First-principles data

half-Heusler YAuSn
functional: r2SCAN meta-GGA
magnetic moment: 0.00 μB per atom

copper chloride (CuCl4) in P-1
functional: r2SCAN+rVV10
magnetic moment: 0.00 μB per atom

NaCa2 in I4/mmm
functional: DFT (PBEsol)
magnetic moment: 0.00 μB per atom

cubic perovskite CsCaF3
functional: r2SCAN0
magnetic moment: 0.00 μB per atom

MnV2O4 in Fd-3m
functional: r2SCAN meta-GGA
remark: the magnetic order is undecided
magnetic moment: 0.43 μB per atom
experimental value: saturation moment per atom 0.293 μB (spinel, 4 K)

palladium indium bromide (PdIn4Br4) in P-43m
functional: optB86b-vdW
magnetic moment: 0.00 μB per atom

rhombohedral K2Sn2O3
functional: DFT (PBE)
magnetic moment: 0.00 μB per atom

RbInSi2S6 in P3_2
functional: r2SCAN+rVV10
magnetic moment: 0.00 μB per atom

neodymium chromium nitride (Nd2CrN3) in Immm
functional: DFT (PBE)
remark: 4f moments left out
magnetic moment: 0.00 μB per atom

Ca2BiF7 in Fmm2
functional: HSE06 hybrid DFT
magnetic moment: 0.00 μB per atom

Rh2CoSn in I4/mmm
functional: r2SCAN meta-GGA
magnetic moment: 0.69 μB per atom
experimental value: saturation moment per atom 0.61 μB

HgV2O6 in C2/m
functional: DFT (PBEsol)
magnetic moment: 0.00 μB per atom

CeB3C3 in Pm-3n
functional: DFT (PBE)
magnetic moment: 0.14 μB per atom

yttrium ruthenium osmium antimonide (YRuOsSb) in P4/nmm
functional: r2SCAN+rVV10
magnetic moment: 0.00 μB per atom

Y-Rh-Cd-In compound YRh3CdIn in P3m1
functional: r2SCAN meta-GGA
magnetic moment: 0.00 μB per atom

scandium cobalt silicide (ScCoSi2) in Cmcm
functional: r2SCAN+rVV10
magnetic moment: 0.00 μB per atom